Calculated properties

Crystal  Space group  System  expt.  Theory  Remark  Result
Cu2BiNaF8  No. 97  -  -  r2SCAN meta-GGA  -  gravimetric heat capacity at constant volume (298 K) 0.511 kJ/(kg K)
La2BiO2  I4/mmm  -  -  r2SCAN meta-GGA  has imaginary modes; without LO-TO splitting  maximum zone-center phonon frequency (no LO-TO splitting) 431 cm^-1
stannite SnCoAg2S4  -  -  -  HISS  -  largest on-site spin moment 2.646 μ_B
Rh5MoZr6  No. 65  -  -  r2SCAN meta-GGA  -  atomic volume 17.7 A^3/atom
K2CsAsO4  No. 121  uniaxial ε_[110] = +1%, ε⊥ = 0  -  HSE06+BSE  -  lowest direct exciton binding energy 1.197 eV; refractive index at 589 nm including excitonic effects 1.724
calcium difluoride  No. 225  +1% isotropic strain within the (110) plane  unstrained CaF2 (Fm-3m): exciton binding energy 1 eV (single crystal, from exciton peak to conduction band bottom, spectra accuracy about 0.6 eV, X-ray emission/quantum yield spectra), refractive index 1.434 (at 589 nm)  HSE06+BSE  -  lowest direct exciton binding energy 1.318 eV; optical gap (lowest bright exciton) 8.213 eV; refractive index at 589 nm including excitonic effects 1.573
Ga4Rh2LaCa  No. 38  -  -  r2SCAN meta-GGA  -  Vzz(Ca) -3.36 ×10²¹ V/m²; η of the EFG at Ca 0.94; absolute value of the nuclear quadrupole coupling constant of calcium 3.32 MHz; max. NQR freq. (Ca) 0.644 MHz; Vzz(La) 6.08 ×10²¹ V/m²; η of the EFG at La 0.41
Ag2ZnSiSe4  I-4  Se vacancy, in the growth that favours it most  -  r2SCAN with HSE06 band edges  -  E_form (EF at midgap) 1.81 eV
ScBi2Na3Te6  No. 12  -  -  r2SCAN+rVV10  -  6s-projected electron count per Bi site in the occupied bands 2.0; occupied Bi 6s band center relative to the valence band maximum -10.46 eV; 6p-projected electron count per Bi site in the occupied bands 2.5; 3d-projected electron count per Sc site in the occupied bands 1.6; occupied Sc 3d band center relative to the valence band maximum -1.83 eV; 5s-projected electron count per Te site in the occupied bands 1.8
FeNiIr2  I-4m2  -  -  r2SCAN meta-GGA  -  CIE 1976 lightness 86; CIE 1976 a* coordinate -1; CIE 1976 b* coordinate 0.00; C* (CIELAB color) 1
Rh6YP4  No. 174  -  -  r2SCAN meta-GGA  -  450 nm reflectance 51 %; 550 nm reflectance 50 %; 633 nm reflectance 49 %; 650 nm reflectance 48 %
AlNi6Nb  No. 187  -  -  r2SCAN meta-GGA  -  reflectance dip wavelength 480 nm; dip reflectivity R_dip 59 %
MnCr5  No. 12  -  -  r2SCAN meta-GGA  -  calculated band gap 0.00 eV
Ba3La3YSe8  R-3m  -  -  r2SCAN+rVV10  -  real part of the dielectric function at 633 nm 3.3; ε2 at 633 nm 1.1
In5Sn2Bi4  P2/m  -  -  r2SCAN+rVV10  -  occupied Sn 5p band center relative to the Fermi level -2.58 eV; 6s-projected electron count per Bi site in the occupied bands 1.8; occupied Bi 6s band center relative to the Fermi level -10.73 eV; 6p-projected electron count per Bi site in the occupied bands 3.0; occupied Bi 6p band center relative to the Fermi level -2.82 eV
Mg2MoNi9  R3m  -  -  r2SCAN meta-GGA  -  atomic volume 11.6 A^3/atom
TlYC2O6  No. 15  -  -  r2SCAN meta-GGA  -  6s-projected electron count per Tl site in the occupied bands 1.9; occupied Tl 6s band center relative to the valence band maximum -2.37 eV; 6p-projected electron count per Tl site in the occupied bands 0.5; occupied Tl 6p band center relative to the valence band maximum -3.40 eV; 4d-projected electron count per Y site in the occupied bands 1.1; occupied Y 4d band center relative to the valence band maximum -4.16 eV
Hg2Mn3O8  C2/m  at 300 K  -  r2SCAN+U  -  single-grain lattice thermal conductivity κl (a axis, 100 nm grain) 2.8 W/m·K; lattice thermal conductivity along the b axis within a single 100 nm grain 3.8 W/m·K; single-grain lattice thermal conductivity κl (c axis, 100 nm grain) 5.3 W/m·K
Al3PtRh2Hf3  No. 189  -  -  DFT-LDA  doubtful: it includes the strain energy of another functional's geometry  E_form -0.92 eV/atom
Co2ZnSbO6  No. 1  -  -  r2SCAN+U  -  3d-projected electron count per Zn site in the occupied bands 9.9; occupied Zn 3d band center relative to the valence band maximum -4.81 eV; 3d-projected electron count per Co site in the occupied bands 7.1; occupied Co 3d band center relative to the valence band maximum -3.03 eV; 5s-projected electron count per Sb site in the occupied bands 0.7; occupied Sb 5s band center relative to the valence band maximum -8.60 eV
SrAs  No. 189  valence-band holes  -  r2SCAN with spin–orbit coupling  The undoped crystal's own electrons and holes change the coefficient by 10 μV/K or more up to 10¹⁸ per cm³ at 300 K, up to 10¹⁹ at 600 K and up to 10²⁰ at 900 K, and the second set's often at heavier doping and lower temperature too. Those values, of which some even have their sign reversed, hang on the gap, and on giving electrons and holes the same relaxation time. r2SCAN usually makes a gap too narrow. HSE06 gives these bands a gap of 0.55 eV  Seebeck coefficient at 900 K and a carrier concentration of 1e+18 cm⁻³ -164 uV/K; Seebeck coefficient at 900 K and a carrier concentration of 1e+19 cm⁻³ -73 uV/K; Seebeck coefficient at 900 K and a carrier concentration of 1e+20 cm⁻³ 197 uV/K; Seebeck coefficient at 900 K and a carrier concentration of 1e+21 cm⁻³ 85 uV/K
YTi2Ir2  I4/mmm  -  -  WC  -  calculated band gap 0.00 eV
AlB2-type YSi2(10-10)/AgGaS2(110) stack, coincidence cell 3  -  -  -  r2SCAN+rVV10  -  d_min (film–substrate) 2.18 Å; interface dipole barrier -0.545 eV
Ga4Ru5Zr  No. 123  -  -  r2SCAN meta-GGA  -  net magnetization 0.065 T; degree of spin polarisation at the Fermi energy -24 %
Ruddlesden–Popper TiNdNaO4  No. 129  Mg_Na, optimal growth conditions for forming the defect  -  r2SCAN with HSE06 band edges  further charges may be stable; The perfect crystal gains by a distortion that a defect or a carrier set off in another calculation, so it is probably unstable at 0 K, and these numbers are for the undistorted form  E_form (EF at midgap) -0.60 eV
ZrPd2CoSi4  Pm  -  -  r2SCAN meta-GGA  -  average of the 6 shortest interatomic distances from the Co site 2.270 Å
ordered GeSe0.75S0.25  No. 2  (001) surface, terminated by 2 Ge over SeS, from the bulk band edges  -  HSE06 hybrid DFT  -  surface ionization energy 5.00 eV
Na2K4Si6O15  No. 15  V_O, Wyckoff site 8f, x = 0.14, y = 0.11, z = 0.62, optimal growth conditions for forming this defect  -  r2SCAN with HSE06 band edges  further charges may be stable  defect formation energy at the valence band maximum (q = +2) -5.43 eV; defect formation energy at the valence band maximum (q = +1) -2.03 eV; defect formation energy at the valence band maximum (q = 0) 0.67 eV
ZnAg2Ba3  No. 123  -  -  r2SCAN meta-GGA  -  imaginary dielectric function ε2 (interband only) at 0.5 eV 44; imaginary dielectric function ε2 (interband only) at 0.75 eV 13; imaginary dielectric function ε2 (interband only) at 1 eV 9.0; imaginary dielectric function ε2 (interband only) at 1.25 eV 11; imaginary dielectric function ε2 (interband only) at 1.5 eV 9.3; imaginary dielectric function ε2 (interband only) at 2 eV 5.7
CrNb  No. 221  (110) surface, 4.3 Å thick layer  -  PBEsol+SOC  -  magnetic moment 0.74 Bohr magnetons per atom
Ga2LaCa3  No. 26  -  -  r2SCAN meta-GGA  -  elastic modulus c11 65.2 GPa; elastic modulus c12 20.3 GPa; elastic modulus c13 26.3 GPa; elastic modulus c22 66.4 GPa; elastic modulus c23 22.1 GPa; elastic modulus c33 38.7 GPa
α-TiNBr  Pmmn  -  -  r2SCAN+rVV10  -  incompressibility 49 GPa